r2SCAN+rVV10 run on KCaBr3 (potassium calcium bromide) (Pnma, No. 62), (0 1 0) facet, terminated by Br over Ca, from the bulk band edges finished: surface electron affinity = 1.57 eV
DFT-r2SCAN run on (1 1 0)-oriented AgBS2 surface (I-42d, No. 122), terminated by S over AgB, from the bulk band edges finished: surface electron affinity = 3.34 eV
r2SCAN+rVV10 run on Pb9O4Br10 (P4/n), (100) surface, ending in Pb over Br, from the bulk band edges finished: surface electron affinity = 3.36 eV
DFT-r2SCAN run on SrRuTaO6 (P312), (11-22) surface, ending in O over SrRuTaO4, from the bulk band edges finished: surface electron affinity = 4.86 eV
DFT-HSE06 run on dysprosium indium sulfide (Dy3InS6) (Pnnm, No. 58), (1 1 0) facet, terminated by In2S3 (out of In2S4) over S, from the bulk band edges (remark: 4f levels left out) finished: surface electron affinity = 5.03 eV
DFT-HSE06 run on Y(SO4)(OH) (yttrium hydroxysulfate) (P21/c, No. 14), (0 1 1) facet, terminated by O (out of SO) over O (out of YO), half a plane of H, Y (out of YO), 2 O, S (out of SO) and 2 O, from the bulk band edges finished: surface electron affinity = 0.94 eV
DFT-r2SCAN run on thenardite (Na2SO4) (Fddd), (010) surface, ending in 2 O over Na, from the bulk band edges finished: surface electron affinity = 1.53 eV
DFT-HSE06 run on (1 1 -1)-oriented BaAgAsS3 surface (C2/m, No. 12), terminated by half a plane of S over As, from the bulk band edges finished: surface electron affinity = 4.61 eV
DFT-HSE06 run on Zn2SnO4 (zinc orthostannate) (Cmmm, No. 65), (3 1 0) facet, terminated by half a plane of O over Zn, half a plane of O and Sn, from the bulk band edges finished: surface electron affinity = 6.25 eV [lab value: Zn2SnO4 (Fd-3m): surface electron affinity 4.33 eV]
DFT (LDA) run on (11-20)-oriented Cd5STe4 surface (R3m, No. 160), 4.5 Å thick layer finished: surface electron affinity = 3.65 eV
DFT-HSE06 run on MgSeO4 (magnesium selenate) (I-4, No. 82), (1 0 0) facet, 8.1 Å thick layer finished: surface electron affinity = 4.18 eV
DFT-r2SCAN run on magnesium zinc oxide (MgZn4O5) (Immm, No. 71), (0 1 0) facet, 8.5 Å thick layer finished: surface electron affinity = 3.34 eV [lab value: Zn0.8Mg0.2O (P63mc): surface electron affinity 3.7 eV (film, UPS and UV-vis Tauc gap)]
DFT-HSE06 run on (0 1 0)-oriented Co3Fe(PO4)4 surface (Pm, No. 6), terminated by 2 O over CoFeP2O4, from the bulk band edges finished: surface electron affinity = 6.90 eV
r2SCAN+U run on (0 1 3)-oriented weberite-type Ag2MgFeF7 surface, terminated by 2 F over 2 F and AgMg2Fe, from the bulk band edges finished: surface electron affinity = 4.64 eV
DFT-HSE06 run on (1 0 3)-oriented Be2SeS surface (I-42d, No. 122), terminated by half a plane of Be over Se, from the bulk band edges finished: surface electron affinity = 3.08 eV
DFT-r2SCAN run on RbH2I3O9 (P1), (001) surface, ending in O (out of HO2) over H, from the bulk band edges finished: surface electron affinity = 3.36 eV
DFT-r2SCAN run on Ba2InO3F (P4/nmm), (001) surface, ending in F over Ba, from the bulk band edges finished: surface electron affinity = 0.73 eV
DFT-r2SCAN run on MgS (magnesium sulfide) (R3m, No. 160), (11-20) facet, terminated by MgS over MgS, from the bulk band edges finished: surface electron affinity = 2.67 eV
DFT-HSE06 run on MnGa2Se4 (I-4), (001) surface, ending in half a plane of Ga over 2 Se, from the bulk band edges finished: surface electron affinity = 3.55 eV
DFT-HSE06 run on SnV4O12 (C2), (001) surface, ending in O over half a plane of V and O, from the bulk band edges finished: surface electron affinity = 5.60 eV
DFT-r2SCAN run on SrGa2B2O7 (Cmcm), (111) surface, ending in half a plane of O over GaB, O, half a plane of O and O, from the bulk band edges finished: surface electron affinity = 3.27 eV
DFT-r2SCAN run on YNb3S6 (P63/mcm), (0001) surface, ending in half a plane of Y over 3 S, from the bulk band edges finished: surface electron affinity = 1.77 eV
r2SCAN+rVV10 run on TiSn4S5Se5, 2D form (remark: doubtful) finished: electron affinity = 5.75 eV
DFT-HSE06 run on (1 0 1)-oriented chalcopyrite copper aluminum disulfide surface, terminated by Cu over S and Cu, from the bulk band edges finished: surface electron affinity = 2.98 eV